Computed values

| Compound | Symmetry | System | Theory | Result | lab value |
|---|---|---|---|---|---|
| Lu2O2S | P-3m1, No. 164 | - | r2SCAN | density 8.95 g/cm³; energy above competing phases -96 meV/atom; cohesive energy 6.92 eV/atom | density 8.9 g/cm³ |
| BaBr4Pt | I4/mcm, No. 140 | - | HSE06 | calculated least direct gap 2.42 eV | - |
| BRh8 | Cmcm, No. 63 | - | r2SCAN | energy above competing phases 35 meV/atom; states at Fermi level 1.28 per eV per atom | - |
| cubic BiK3 | Fm-3m, No. 225 | - | r2SCAN+rVV10 | volume 38.8 Å³/atom | BiK3 (P63/mmc): volume 45.17 Å³/atom (diffraction) |
| LuSi2 | P6/mmm, No. 191 | biaxial ε∥ = +1%, (0001) plane | PBE | lowest optical phonon at the zone centre (negative if imaginary) 147.0 cm⁻¹ | - |
| Ni2RuSi3Ta3 | Amm2, No. 38 | - | PBE | calculated band gap 0.00 eV | - |
| geikielite (MgO3Ti) | - | keeping the MgGeO3 lattice | PBEsol | mean distance to the nearest neighbour 1.880 Å; mean distance from the Ti site to its 6 nearest neighbours 1.959 Å | - |
| NaAgBi2S4 | Imma | - | r2SCAN | density 6.10 g/cm³; energy above competing phases 10 meV/atom; cohesive energy 3.13 eV/atom | - |
| Li–O center in Ga22In14N36 (layer thickness 10 nm) | - | - | VASP (PBE+U) | level above the valence edge 0.6923 eV; barrier to electron capture 0.198 eV; log10 of the SRH lifetime -7.11 s; log10 of the internal quantum efficiency at 10 A/cm² 1.57 % | - |
| Pd2CuAu | P3m1 | on the lattice of Pd2CuIn | LDA | calculated band gap 0.00 eV | - |
| fluorite-type PtAl2 | Fm-3m | - | MEAM (force field) | lowest optical phonon at the zone centre (negative if imaginary) 346.8 cm⁻¹ | - |
| CoP2W | P63/mmc, No. 194 | - | PBEsol with the coupling to phonons | Sommerfeld coefficient γ 6.38 mJ/(mol K²) | - |
| RbNa2Mo3As3 | P21/m | no spin | r2SCAN | density 4.70 g/cm³; cohesive energy 3.52 eV/atom | - |
| ordered Sn0.5Si0.5O2 | I-4, No. 82 | - | PBEsol | volume 17.9 Å³/atom | - |
| GeMgRaTe4 | I-4, No. 82 | - | HSE06+D3 | magnetic moment 0.00 μB/atom | - |
| HOTl | P-3m1, No. 164 | - | rev-vdW-DF2 | calculated excess of a free layer's least direct gap over its band gap 0.85 eV; depth of a free layer's highest filled level below the vacuum's 4.83 eV; step in the vacuum level across a free layer 0.75 eV; calculated excess of a free layer's band gap over the crystal's 0.67 eV; net moment of a free layer 0 μB per nm² | - |